tetragonal B2AsSb (P-4m2)
functional: LAK
remark: without LO-TO splitting
highest-frequency Γ mode without LO–TO splitting: 677 cm-1

monoclinic Li2Ge3ON4 (Cm)
functional: DD-RSH-CAM with spin-orbit coupling
calculated DD-RSH-CAM minimum direct gap minus fundamental gap: 0.14 eV

tetragonal BeBaAs2 (I4/mmm)
functional: r2SCAN+rVV10
magnetization M: 0.00 μB/atom

hcp cadmium metal (P63/mmc)
functional: PBE
ρλ perpendicular to the c-axis: 9.739 10⁻¹⁶ Ω m²
ρλ figure of merit for c-axis transport: 9.214 10⁻¹⁶ Ω m²
arithmetic mean of the Voigt and Reuss shear moduli: 6.36 GPa
VRH Young's modulus: 18.32 GPa
second-order elastic constant C11: 63.69 GPa
second-order elastic constant C12: 48.08 GPa
experiment: shear modulus = 24.2 GPa, Young's modulus = 61.8 GPa (single crystal, Hill average of measured single-crystal constants), C11 = 114.5 GPa (single crystal, 300 K), C12 = 39.7 GPa (single crystal, 298 K, adiabatic)

BaRe2P2 (I4/mmm)
functional: PBEsol
E_f: -0.56 eV atom⁻¹

CsPb2Nb3O10 (Pmc21)
functional: G0W0 from r2SCAN, before the exciton
calculated fundamental gap from G0W0 without electron–hole interaction: 3.34 eV

C15 CaPd2 (Fd-3m)
functional: phonons alone in r2SCAN, at 300 K
electron MFP at 300 K from r²SCAN: 8.4 nm

KLi3PbO4 (P-1)
functional: r2SCAN
volumetric mass density: 4.97 g/cm3
energy above the lowest-energy combination of other phases: -4 meV/atom
cohesive energy: 3.88 eV atom⁻¹